Simulation summary

- cubic antiperovskite Ca3GeO (Pm-3m, #221): HSE06 theoretical band gap 0.50 eV [measured: Ca3GeO (Imma): optical gap 0.8 eV (from a Tauc plot for a direct gap, at room temperature, by diffuse reflectance, on a pressed powder)]
- Ba(IO3)2·H2O (C2/c, #15): PBEsol theoretical band gap 3.53 eV
- Ag1 Ga2 Na1 S4 (I-4, #82): HSE06 theoretical band gap 2.94 eV
- pyrochlore calcium pyrotantalate: MS1 theoretical band gap 2.51 eV
- Au4 Bi1 In4 Sb3 (P-43m, #215): HSE03 theoretical band gap 0.00 eV
- O5 Pb2 W1 (P2_1/c, #14): HSE06 theoretical band gap 3.85 eV [measured: O5 Pb2 W1 (C2/m): band gap 3.9 eV (powder, UV/Vis reflectance absorption edge)]
- As2 Sr1 Zn2 (Pnma, #62): HSE06 theoretical band gap 1.11 eV
- O2 S1 Se1 Sr2 Zn2 (P3m1, #156): HSE06 theoretical band gap 3.10 eV
- Cr1 Fe1 Ge1 Rh1 (F-43m, #216): HSE06 theoretical band gap 0.00 eV
- CaAsPO6 (P-6c2): DD-r2SCANH with spin-orbit coupling theoretical band gap 8.17 eV
- Ag3 Nb1 Se1 Te3 (Ima2, #46), Cm site ordering, fraction of unlike pairs = 42%: HSE06 theoretical band gap 1.78 eV
- Ag2 Cr1 O5 (C2/c, #15): HSE06 theoretical band gap 0.80 eV
- Au1 In3 Sb4 (P4/mmm, #123): HSE06 theoretical band gap 0.00 eV
- ordered Na1.5Li1.5VF6 (R-3c, #167): HSE06 theoretical band gap 3.65 eV
- Cl1 Lu1 O3 Se1 (Pnma, #62): r2SCAN theoretical band gap 4.93 eV
- Cu2 Fr1 Rb1 Te2 (Cm, #8): HSE06 theoretical band gap 1.25 eV
- cristobalite-like boron phosphate: HSE06 theoretical band gap 9.50 eV
- ordered Ba1.5Sr0.5NiSbO6 (P-4m2, #115): HSE06 theoretical band gap 0.00 eV
- Al1 Ba2 Co2 F11 (P3_2, #145): HSE06 theoretical band gap 4.98 eV
- Cl2 F2 In1 Rb1 (P4/mmm, #123): HSE06 theoretical band gap 4.89 eV
- Br4 H4 In1 N1 (I4_1/a, #88): HSE06 theoretical band gap 4.01 eV
- Al3 Ge3 Mg1 (R-3, #148): HSE06 theoretical band gap 0.00 eV
- Fe2Co (P-3m1), +3% biaxial strain in the (0001) plane: HSE06 theoretical band gap 0.00 eV
- Mo2 Rh1 V5 (I4/mmm, #139): r2SCAN theoretical band gap 0.00 eV
- Cu1 Li1 Na2 Te2 (Ibam, #72): HSE06 theoretical band gap 2.31 eV
- Pt1 Rh1 Sc1 Sn1 (I-4m2, #119): MVS theoretical band gap 0.00 eV
- Ca2 Fr3 I7 (I4/mmm, #139): r2SCAN+rVV10 theoretical band gap 4.12 eV
- copper selenite (CuSeO3) (P-1, #2), under 6 GPa pressure: HSE03 (remark: not the ground state) theoretical band gap 2.83 eV [measured: CuSeO3 (phase not stated) at ambient pressure: band gap 3.9 eV]
- Zr2Pd2GaSb (I-42d): HSE06 theoretical band gap 0.76 eV
- As1 Sb1 Se2 Te1 (Cm, #8): rVV10 theoretical band gap 0.34 eV
- C2 Cu1 F12 Fe2 Ge1 O4 (Pmna, #53): r2SCAN+rVV10 theoretical band gap 1.86 eV
- ZrHfS3Te (P3m1), +0.5% biaxial strain in the (0001) plane: HSE06 theoretical band gap 0.00 eV